Computed values

Compound & Symmetry & System & experiment & Functional & K0 [GPa] \\
\hline
intermetallic Rh₃CuBe₂ & P4/mmm, #123 & - & - & r2SCAN & 219 \\
TiSiC₂ & R3m, #160 & uniaxial strain ε = -1% along [11̄00] & - & PBEsol & 193 \\
niobium tungsten silicide NbWSi₄ & Cmmm, #65 & - & - & r2SCAN & 206 \\
silver copper antimonide AgCu₂Sb & P6̄m2, #187 & - & - & PBEsol & 101 \\
tantalum vanadium molybdenum carbide TaVMoC₂ & R3m, #160 & - & - & PET-OMat-S (machine-learned potential) & 256 \\
magnesium copper zinc oxide MgCuZn₂O₄ & P3m1, #156 & - & - & SevenNet-l3i5 (machine-learned potential) & 114 \\
tantalum vanadium molybdenum phosphide TaVMoP₃ & P3m1, #156 & - & - & PET-OMat-S (machine-learned potential) & 187 \\
intermetallic Ni₃ZnAl₂ & P3̄m1, #164 & - & - & r2SCAN & 174 \\
Ga₆As₅N & P31m, #157 & - & - & PBEsol & 80 \\
cubic trivanadium silicide & - & - & bulk modulus 171 GPa (300 K) & PBEsol & 208 \\
hexagonal lanthanum bromide & - & - & - & PBEsol & 32 \\
ordered Li₂Te₀.₇₅S₀.₂₅ & Pm3̄m, #221 & - & - & PBEsol & 30 \\